Calculated properties

Task: estimate the r2SCAN result for La2Si6O15 (space group R-3c, no. 167) (remark: without LO-TO splitting).
Answer: highest zone-center phonon 1220 cm-1

Task: estimate the HSE06 result for a (110) film of HgSe (about 9 Å thick, with Te for the outermost Se).
Answer: calculated band gap 1.17 eV

Task: estimate the r²SCAN+rVV10 result for BiMgI2 (space group R-3m, no. 166).
Answer: volume 36.2 Å³/atom

Task: estimate the PBE result for KSmP2S6 (space group P2_1, no. 4).
Answer: density 2.89 g/cm³ and energy above competing phases -19 meV/atom

Q: What does PET-OMAD-S (machine-learned potential) give for purple plague (AuAl2) (space group Fm-3m)?
A: The volume is 18.0 Å³/atom.
Measurements on AuAl2 (Fm-3m) find a volume of 18.00 Å³/atom (diffraction).

Task: estimate the PBE result for the neutral N self-interstitial (N_i) in ordered Ge0.5Si2.5N4 (space group I-4, no. 82) (periodic cell with 28 atoms).
Answer: net spin moment of the cell 1 μB and largest spin moment on one atom 0.184 μB

Q: What does r²SCAN with spin-orbit coupling give for KTl3F6 (space group Fm-3m, no. 225)?
A: The spin splitting at the valence edge in r2SCAN is 0.000 meV, the Rashba coefficient of the valence edge in r2SCAN is 0.00 eV Å, the spin splitting at the conduction edge in r2SCAN is 0.000 meV, the Rashba coefficient of the conduction edge in r2SCAN is 0.00 eV Å and the valley splitting of the valence edge in r2SCAN is 0.000 meV.

Task: estimate the PET-MAD-S 1.6+D3(BJ) (machine-learned potential) result for half-Heusler lithium zinc arsenide (at 4 GPa).
Answer: volume 15.7 Å³/atom

Task: estimate the PBEsol result for ordered InP0.75Sb0.25 (space group I-42m, no. 121).
Answer: volume 27.5 Å³/atom

Q: What does r²SCANh give for chalcopyrite AgFeSe2 (space group I-42d, no. 122)?
A: The band gap by r2SCANh is 1.49 eV and the excess of the least direct gap over the band gap by r2SCANh is 0.19 eV.
In the lab, it shows a band gap of 0.23 eV (chalcopyrite).

Q: What does PBEsol give for Pd4HgIn3 (space group P4/mmm) (wavelength: 800, thickness: 10)?
A: The chroma C* is 7, the share of sunlight that a flat surface absorbs is 31 %, the share of daylight that a film 10 nm thick passes is 47 % and the width of the hyperbolic range of photon energy is 0.00 eV.

Q: What does PBE give for Li3Pd2Tl (space group P4/mmm, no. 123)?
A: The density is 7.80 g/cm³, the energy above competing phases is 40 meV/atom, the cohesive energy is 2.73 eV/atom and the states at Fermi level is 0.34 per eV per atom.